{"formula": "GaAlO3", "sg": "Pnma, No. 62", "xc": "r2SCAN", "mass density [g/cm³]": 5.46, "cohesive energy per atom [eV per atom]": 5.58}
{"formula": "PtAl2", "sg": "P-3m1", "xc": "PBEsol", "average volume per atom [Å3/atom]": 15.3, "measured": "PtAl2 (Fm-3m): volume = 17.20 Å³/atom (diffraction)"}
{"formula": "IrAg", "sg": "P-6m2, No. 187", "xc": "PBEsol", "average volume per atom [Å3/atom]": 15.2}
{"formula": "Ru2PtNi", "sg": "P-6m2, No. 187", "xc": "LDA", "remark": "doubtful: the average over energy may be far from the value at the Fermi level itself, and can even change the other way", "density of states within about 0.2 eV of the Fermi energy [states/eV per atom]": 1.197}
{"formula": "BaCr2F6", "sg": "I4122, No. 98", "xc": "r2SCAN+U", "average volume per atom [Å3/atom]": 15.4}
{"formula": "OsRh6Ir4", "sg": "C2/m, No. 12", "xc": "r2SCAN", "enthalpy of formation [eV per atom]": -0.01}
{"formula": "Pd2Al", "sg": "Pnma", "xc": "a learned potential, at 300 K with vibrations, on a structure that the potential relaxed and DFT didn't", "V(300 K) from an ML potential including phonons [Å3/atom]": 14.22}
{"formula": "CuMoF6", "sg": "P-1", "xc": "r2SCAN+U", "largest site-resolved magnetic moment [μB]": 1.05, "saturation magnetization [T]": 0.11}
{"formula": "fluorite-type cobalt disilicide", "sg": "Fm-3m, No. 225", "case": "under uniaxial strain of -1% in the [110] direction", "xc": "r2SCAN", "remark": "without LO-TO splitting", "highest phonon wavenumber at q = 0 (without LO–TO splitting) [cm-1]": 353}
{"formula": "B6N5Sb", "sg": "Cm", "xc": "GFN1-xTB (tight binding)", "remark": "doubtful: it relaxed to a cell whose proportions differ from the given one's by over 8%", "frequency of the lowest Γ-point optical mode (negative values denote imaginary frequencies) [cm-1]": 13.94}
{"formula": "Os2HfSn", "sg": "Fm-3m, No. 225", "xc": "PBE", "average volume per atom [Å3/atom]": 17.1}
{"formula": "Cs2Ni2As2O3(AsO4)2", "sg": "P3, No. 143", "xc": "r2SCAN+U", "average volume per atom [Å3/atom]": 17.2}